C17H10N5O8Se4 (P-1, No. 2) | r2SCAN+D3(BJ) | bulk modulus: 15 GPa
Sn2GeTe4 (C2/m, No. 12) | PBEsol | bulk modulus: 36 GPa
Sr-Rh-Pt compound Sr2RhPt3 (R-3m, No. 166) | r2SCAN | bulk modulus: 130 GPa
MgHf2Ag (P4mm) | r2SCAN | bulk modulus: 87 GPa
LiMo2SbO8 (C2/c) | r2SCAN | bulk modulus: 66 GPa
Y12Fe6Al (Im-3) | r2SCAN | bulk modulus: 54 GPa
La2NI2 (R-3m, No. 166) | r2SCAN+rVV10 | bulk modulus: 34 GPa
Ba-Zn-Sn compound Ba3Zn2Sn2 (C2/m, No. 12) | r2SCAN | bulk modulus: 29 GPa
Hf4CN3 (P-3m1, No. 164) | MACE-MPA-0 (machine-learned potential) | bulk modulus: 268 GPa
Pd-Pt-Cu compound Pd4PtCu5 (P4/mmm, No. 123) | r2SCAN | bulk modulus: 182 GPa
SrI2·H2O (Pnma) | r2SCAN | bulk modulus: 14 GPa
CaCO3-IIIb (P-1) | r2SCAN | bulk modulus: 68 GPa [measured: CaCO3 (R-3c): bulk modulus 67 GPa (powder, synchrotron X-ray diffraction to 1.75 GPa)]
yttrium silver oxide YAgO2 (R-3m, No. 166) | r2SCAN | bulk modulus: 116 GPa
magnesium iron tantalum oxide Mg2FeTaO6 (R3, No. 146) | r2SCAN+U | bulk modulus: 179 GPa
zirconium tantalum arsenide ZrTaAs (Pnma, No. 62) | r2SCAN | bulk modulus: 174 GPa
ThCr2Si2-type BaCu2S2 | r2SCAN | bulk modulus: 73 GPa